First-principles data

O7Sn2Sr3 in I4/mmm; r2SCAN meta-GGA; Bader partial charge averaged over Sr sites 1.62 e; Bader partial charge averaged over Sn sites 2.59 e; Bader partial charge averaged over O sites -1.44 e
F2Mn in Pbcn; r2SCAN+U; C44 20.6 GPa; C55 35.2 GPa; C66 41.4 GPa
AlBaBiS4 in P2_1/m; r2SCAN+rVV10 shifted to the HSE06 gap; n∞ 2.55; high-frequency dielectric constant 6.49; refractive index n (λ = 589 nm) 2.75; long-wavelength refractive-index anisotropy 0.123; birefringence at 589 nm 0.112; νd 9.4
rutile O2Sn in P4_2/mnm, Al-on-Sn substitution complexed with an In-on-Sn substitution; HSE06 hybrid DFT; pair binding energy (EF at midgap, positive if bound) -0.32 eV; pair binding energy (EF at the CBM, positive if bound) -0.33 eV; pair binding energy (neutral defects, positive if bound) 0.61 eV
α-SeSn, -1.5% axial strain in the [001] direction; r2SCAN+rVV10; cell volume per atom 27.2 Å³ per atom; vs experimental value: unstrained SeSn (Fm-3m): volume 27.27 Å³/atom (diffraction)
HgTe2Zn in Cm; r2SCAN+rVV10; energy above the convex hull 8 meV atom⁻¹; E_coh 2.20 eV atom⁻¹; density 6.94 g cm⁻³; formation energy with SOC -0.345 eV atom⁻¹
Ca2PdPt3Ga4 in P-4m2; r2SCAN meta-GGA; plasma frequency 4.14 eV; square root of the mean-square Fermi velocity 5.08 ×10⁵ m/s; ρλ 15.6 ×10⁻¹⁶ Ω m²; min. plasma freq. 3.49 eV; highest plasma frequency ωp in any direction 4.43 eV; figure of merit ρλ along the optimal transport axis 13.0 ×10⁻¹⁶ Ω m²
Ag2Br9Cs3Pd in P-3m1; r2SCAN+rVV10; Cs 5p orbital occupancy per atom 6.0; occupied Cs 5p band centre relative to EF -7.11 eV; Ag 4d orbital occupancy per atom 9.7; occupied Ag 4d band centre relative to EF -3.46 eV; Pd 4d orbital occupancy per atom 8.7; occupied Pd 4d band centre relative to EF -3.06 eV